With PBE, we obtain for CsCl-type RuSi (space group Pm-3m) (+1.5% uniaxial strain along [110]) a mean atomic volume of 12.7 Å³/atom.

In the lab, AlSeCl7 (P1) shows a volume of 28.02 Å³/atom (diffraction). Calculations on AlSeCl7 (space group P1, triclinic) with r²SCAN+rVV10 yield a mean atomic volume of 26.4 Å³/atom.

Calculations on Nb2Sb3S5 (space group P-6m2) with vdW-DF-cx yield a mean atomic volume of 21.4 Å³/atom.

With PBE, we obtain for MgCo2O4 (space group Fd-3m) a mean atomic volume of 9.7 Å³/atom.

With rev-vdW-DF2, we obtain for Pb4S2SeTe (space group Pmm2) (at 2 GPa) a mean atomic volume of 27.5 Å³/atom.

In experiments on PbGeO3 (P2/c), the volume is 15.95 Å³/atom (diffraction). With PBE, we obtain for PbGeO3 (space group R-3) a mean atomic volume of 18.0 Å³/atom.

Experiment gives BiKSe2 (R-3m) a volume of 30.22 Å³/atom (298 K, diffraction). Calculations on α-NaFeO2-type BiKSe2 with r²SCAN+rVV10 yield a mean atomic volume of 30.0 Å³/atom.

With r²SCAN+rVV10, we obtain for IrLaC (space group P4/mmm, tetragonal) a mean atomic volume of 19.1 Å³/atom.

Calculations on Al2ScN3 (space group I-4m2, tetragonal) with SevenNet-0 (machine-learned potential) yield a mean atomic volume of 11.9 Å³/atom.

Calculations on OsDyB2 (space group Pnma, orthorhombic) with PBE yield a mean atomic volume of 12.5 Å³/atom.

With r²SCAN, we obtain for AlLiRb2F6 (space group Pmm2, orthorhombic) a mean atomic volume of 13.7 Å³/atom.

When unstrained Nb (Im-3m) is measured, the volume is 17.98 Å³/atom (diffraction). Calculations on Nb (space group Im-3m) (-1.5% biaxial strain in the (001) plane) with GFN1-xTB (tight binding) yield a mean atomic volume of 18.8 Å³/atom.